DFT-LDA predicts that CaO (-1.5% [001] uniaxial strain) has a calculated energy band gap of 3.39 eV. Experiment gives unstrained CaO (rock-salt, Fm-3m) a band gap of 7.09 eV.
HSE06 hybrid DFT gives CdInBr3 (Pnma, No. 62) a calculated energy band gap of 2.67 eV.
MACE-MPA-0 (machine-learned potential) gives WRhCo2 (P4/mmm, No. 123) a Voigt–Reuss–Hill shear modulus of 159.4 GPa, a Hill Young's modulus E_H of 401.7 GPa, a single-crystal elastic constant C11 of 441.0 GPa, a single-crystal elastic constant C12 of 186.2 GPa, a single-crystal elastic constant C13 of 197.8 GPa and a single-crystal elastic constant C33 of 471.6 GPa.
DFT (PBE) gives In2GaP3 (I-4m2, No. 119) an average electron effective mass of 0.06 m₀.
r2SCAN meta-GGA predicts that LaGa2Al2 (I4/mmm) has a density of 5.44 g/cc, a crystal binding energy relative to isolated atoms of 3.91 eV per atom and a D(E_F) of 0.45 per eV per atom.
DFT (PBE) gives Y3Mn3Te8 (R-3m, No. 166) a density of 5.26 g/cc, a crystal binding energy relative to isolated atoms of 3.88 eV per atom and a D(E_F) of 0.23 per eV per atom.
r2SCAN meta-GGA gives NaAuTe (Cmcm, No. 63) a magnetic moment per atom of 0.00 μB/atom.
HSE06+D3 predicts that KNaTe (Pnma, No. 62) has a cell volume per atom of 31.0 Å3/atom. Measurements on it find a volume of 33.78 Å³/atom (diffraction).
DFT (PBE) gives Sr2S (P-3m1, No. 164) a formation energy of -1.34 eV per atom.
DFT (PBE) gives TaNi2 (I4/mmm) a density of 12.45 g/cc, a ΔE vs. competing phases of -3 meV per atom, a crystal binding energy relative to isolated atoms of 6.23 eV per atom and a D(E_F) of 0.44 per eV per atom.
r2SCAN meta-GGA gives CsSn(CO3)F (P-6m2, No. 187) a calculated energy band gap of 3.01 eV.
r2SCAN meta-GGA gives Y2SnSe (R-3m, No. 166) a density of 5.70 g/cc, a ΔE vs. competing phases of 33 meV per atom, a crystal binding energy relative to isolated atoms of 4.95 eV per atom and a D(E_F) of 0.23 per eV per atom.